DFT results

Crystal, Symmetry, Case, Method, Remark, Result, experimental value
AgRhO3, R-3, -, r²SCAN, -, Ag 4d electron count per atom (filled states) 9.6; barycentre of the filled part of the Ag 4d band referenced to the Fermi energy -2.79 eV; Rh 4d electron count per atom (filled states) 6.9; barycentre of the filled part of the Rh 4d band referenced to the Fermi energy -3.74 eV; O 2p electron count per atom (filled states) 4.8; barycentre of the filled part of the O 2p band referenced to the Fermi energy -4.06 eV, -
KCuBr3, P21/c, -, HSE06, -, theoretical bandgap energy 2.13 eV, -
Cd4TeSe3, R3m, "Cd vacancy, site 3a at 0 0 0", HSE06, further charges may be stable, transition level ε(1−/2−) measured from the VBM 0.82 eV; transition level ε(1−/2−) measured down from the CBM 0.10 eV, -
GaTi4N2S, P-6m2, -, r²SCAN, -, interband part of Im ε(ω) at a photon energy of 0.5 eV 58; interband part of Im ε(ω) at a photon energy of 0.75 eV 42; interband part of Im ε(ω) at a photon energy of 1 eV 30; interband part of Im ε(ω) at a photon energy of 1.25 eV 27; interband part of Im ε(ω) at a photon energy of 1.5 eV 23; interband part of Im ε(ω) at a photon energy of 2 eV 21, -
MnRh6Al5, Cmmm, -, r²SCAN, -, manganese electric field gradient (Vzz) -0.34 ×10²¹ V/m²; asymmetry parameter η of the Mn EFG tensor 0.29; absolute value of eQV_zz/h at the manganese nucleus 2.73 MHz; highest nuclear quadrupole resonance frequency of manganese 0.806 MHz, -
Sr2CuTeO6 (strontium copper tellurate), I4/m, -, r²SCAN, -, per-axis rms displacement of Sr atoms from equilibrium at 0 K 0.041 angstrom; per-axis rms displacement of Cu atoms from equilibrium at 0 K 0.040 angstrom; per-axis rms displacement of Te atoms from equilibrium at 0 K 0.028 angstrom; per-axis rms displacement of O atoms from equilibrium at 0 K 0.060 angstrom, -
Ga4As3Bi, P-43m, -, SevenNet-0 (machine-learned potential), -, total-energy difference E − E(ordered Amm2) -0.011 meV atom⁻¹, -
CaCo2(P2O7)2, P1, -, r2SCAN+U, -, bulk modulus B0 84 GPa, -
BaSb2O6 (barium antimonate), P-31m, -, r²SCAN, -, temperature coefficient of the valence band edge at 300 K (fixed lattice) 0.62 meV/K; VBM ZPR (fixed lattice) 328 meV; valence band edge shift at 300 K (fixed lattice) 444 meV, -
γ-lithium boron nitride, -, -, r²SCAN, -, average QTAIM atomic volume of Li 3.2 Å3; average QTAIM atomic volume of B 3.0 Å3; average QTAIM atomic volume of N 21.4 Å3, -
Cu5Zn4Te3O18, C2/c, -, r²SCAN, -, energy above the ground-state hull 31 meV atom⁻¹; energy of cohesion 3.89 eV per atom; D_calc 6.17 g/cm^3; ΔHf (incl. SOC) -1.104 eV per atom, -
CaCu2Sn2, C2/m, -, LDA, -, lowest ω_opt(Γ) (< 0 if imaginary) 98.55 1/cm, -
SrPbO2, P-3m1, constrained to the BaSrO2 lattice, HSE06, -, avg. NN distance rNN 2.637 angstrom; mean Pb-site bond distance (CN = 6) 2.674 angstrom, -
ordered In0.4Ga0.4Al0.2N, C2, -, MS1, -, electron band mass 0.13 m₀, -
Ca2YbSbBr3, P4/mmm, -, r2SCAN+rVV10, -, calcium electric field gradient (Vzz) -4.54 ×10²¹ V/m²; asymmetry parameter η of the Ca EFG tensor 0.01; absolute value of eQV_zz/h at the calcium nucleus 4.48 MHz; highest nuclear quadrupole resonance frequency of calcium 0.960 MHz; antimony electric field gradient (Vzz) 0.125 ×10²¹ V/m²; asymmetry parameter η of the Sb EFG tensor 0.00, -
LaHCl2, R3m, "2D form, 2L", r2SCAN+D3(BJ)-ATM+SOC, -, theoretical smallest direct gap 4.798 eV, -
Cs2SnCl6 (110) grown on NaO (10-10), -, -, r2SCAN+rVV10 with HSE06 band edges, -, valence band offset of Cs2SnCl6 with respect to NaO -2.00 eV; conduction band offset of Cs2SnCl6 with respect to NaO -2.06 eV, -
beta-gallium oxide, C2/m, substitutional Fe on the Ga site, HSE06, shallow levels aren't counted, highest stable charge state q_max 1 e; most negative stable charge state -1 e, -
W(PO4)F, C2/c, at 600 K, r2SCAN+U, -, phonon frequency at 50% of cumulative κ_lat (grain size 100 nm) 67 1/cm; phonon frequency at 90% of cumulative κ_lat (grain size 100 nm) 321 1/cm, -
TmAsSe, Pnma, -, r²SCAN, -, elastic stiffness constant C44 91.7 GPa; elastic stiffness constant C55 43.7 GPa; elastic stiffness constant C66 43.8 GPa, -
Hf2VN4, P63/mmc, -, r²SCAN, the magnetic order is undecided, maximum local magnetic moment 0.79 μB; magnetization 0.13 T; FM stabilisation energy against the most favourable competing order 0.0 meV per magnetic atom, -
BiOCl (001) grown on WS2 (0001), -, -, r2SCAN+rVV10 with HSE06 band edges, -, valence band offset of BiOCl with respect to WS2 -2.81 eV, -
Y4RhAl12, Im-3m, -, r²SCAN, -, interband part of Im ε(ω) at a photon energy of 3 eV 16; interband part of Im ε(ω) at a photon energy of 5 eV 9.2, -
Cr4Si4O13, P-1, -, HSE06, -, theoretical bandgap energy 2.75 eV, -
cubic double perovskite Sr2MnWO6, -, -, r2SCAN+U, -, AFM ordering temperature (TN) 14 K; TMF 25 K; Weiss constant θ -81 K; spin wave (SW) bandwidth WSW 5.5 meV; maximum spin-wave velocity 3.9 km/s; lowest magnon propagation speed 1.7 km/s, "Néel temperature 10 K (cubic, (NH4)3FeF6 type); Sr2MnWO6 (P21/c): Curie-Weiss temperature -71 K"
Ag4AlSn, P4/mmm, -, r²SCAN, -, DOS at the Fermi level (SOC included) 0.21 per eV per atom, -
ordered Sr3.5Ca0.5CoFe3O12, Amm2, -, HSE06, -, theoretical bandgap energy 0.00 eV, -
SrZn(CO3)2, R-3, -, r2SCAN with spin–orbit coupling, -, spin splitting ΔEVB 0.00 meV; spin-splitting coefficient αVB 0.00 eV Å; spin splitting ΔCB 0.00 meV; CB spin-splitting coefficient α 0.00 eV Å, -
Ag2FeSiS4, Pc, -, r2SCAN shifted to the HSE06 gap, -, refractive index at 589 nm for light polarized along b 2.38; refractive index n along [100] at λ = 589 nm 2.41; refractive index n for 589 nm light polarised normal to (001) 2.43, -
BaMg2CrH8, P-3m1, -, r²SCAN, -, energy above the ground-state hull 30 meV atom⁻¹; energy of cohesion 2.62 eV per atom; D_calc 3.08 g/cm^3, -
Si3Se4, C2/m, -, r²SCAN, -, mean Si-site bond distance (CN = 6) 2.632 angstrom, -
CaPdSi(010) surface, P21/c, "top layer CaPdSi, then CaPdSi", r²SCAN, -, workfunction 3.49 eV, -